Simulation summary

Q: What does rVV10 give for C6H6N2O2Se (space group P-1, No. 2)?
A: The incompressibility is 15 GPa.

Task: estimate the r2SCAN+rVV10 result for La4GeSbTe2 (space group P2/m, No. 10).
Answer: Te 5s projected DOS at the Fermi level (states/eV per Te atom) 0.002 and Te 5p projected DOS at the Fermi level (states/eV per Te atom) 0.051

Q: What does r2SCAN+U+rVV10 give for CuHAsO4·H2O (space group P-1, No. 2)?
A: The formation energy from the elements is -1.16 eV per atom.
Experiment gives CuHAsO4·H2O (P-1) a formation enthalpy of -1112 kJ/mol for CuAsO5H3 (triclinic geminite, powder, 298.15 K, acid-solution calorimetry).

Q: What does r2SCAN shifted to the HSE06 gap give for CaLaON (space group P4/mmm, No. 123)?
A: The static refractive index n(0) is 2.35, the electronic part of the relative permittivity (εel) is 5.52, the real part of the complex refractive index at 589 nm is 2.47, the double refraction at long wavelengths is 0.149, the birefringence at 589 nm is 0.340 and the direct optical absorption onset E_onset at 1 μm⁻¹ is 1.46 eV.

Task: estimate the r2SCAN result for NbVCr (space group Imma, No. 74).
Answer: interband imaginary permittivity ε″ at 0.5 eV 24, interband imaginary permittivity ε″ at 0.75 eV 30, interband imaginary permittivity ε″ at 1 eV 44, interband imaginary permittivity ε″ at 1.25 eV 44, interband imaginary permittivity ε″ at 1.5 eV 42 and interband imaginary permittivity ε″ at 2 eV 40

Q: What does LDA give for RuIr3 (space group Pmmm) (remark: doubtful)?
A: The Fermi velocity averaged over the Fermi surface is 5.732 10⁵ m/s.

Q: What does r2SCAN give for YRh2 (space group P63/mmc)?
A: The volume per atom is 17.6 Å³ per atom.
Experimentally, YRh2 (Fd-3m) has a volume of 17.49 Å³/atom (diffraction).

Task: estimate the HSE06 result for LaMnSi (space group P4/nmm, No. 129) (in the unit cell of LaMnGe) (remark: doubtful; without LO-TO splitting).
Answer: highest phonon wavenumber at q = 0 (without LO–TO splitting) 242 1/cm